1. monolayer WS2 on Ru(0001): r²SCAN+rVV10 unrelaxed work of separation 1.524 J/m², spacing 2.287 Å, work function of the contact 5.079 eV, change of vacuum level on adding the sheet -0.559 eV
2. HgSnS in P3m1: HSE06 + SOC undoped Seebeck coefficient (300 K) -154 μV/K, undoped Seebeck coefficient (600 K) -106 μV/K, undoped Seebeck coefficient (900 K) -88 μV/K
3. tetragonal K3PtH5 in P4/mbm, No. 127, free carriers (electrons): HSE06 + SOC Seebeck coefficient at 900 K (doping 1e+18 per cm³) -750 μV/K, Seebeck coefficient at 900 K (doping 1e+19 per cm³) -552 μV/K, Seebeck coefficient at 900 K (doping 1e+20 per cm³) -354 μV/K, Seebeck coefficient at 900 K (doping 1e+21 per cm³) -158 μV/K
4. Sc5Sb2As in Pnma: r²SCAN net magnetic moment 0.08 μB per atom
5. WB(001) on top of Zn(0001), coincidence cell 2: r²SCAN+rVV10 work of separation 2.37 J/m², shortest distance across 2.30 Å, contact potential 0.496 eV
6. monoclinic AgMn4O8 in C2/m, No. 12: r²SCAN+U mean Bader basin volume (Ag) 21.2 Å³, mean Bader basin volume (Mn) 7.2 Å³, mean Bader basin volume (O) 13.6 Å³
7. Rb3Nb2AsSe11 in Cc: HSEsol volume 29.1 Å³ per atom [expt.: volume = 29.12 Å³/atom (diffraction)]
8. Ba8NiAu3 in C222: r²SCAN elastic constant (C11) 23.5 GPa, elastic constant (C12) 7.8 GPa, elastic constant (C13) 11.6 GPa, elastic constant (C22) 19.5 GPa, elastic constant (C23) 8.2 GPa, elastic constant (C33) 30.0 GPa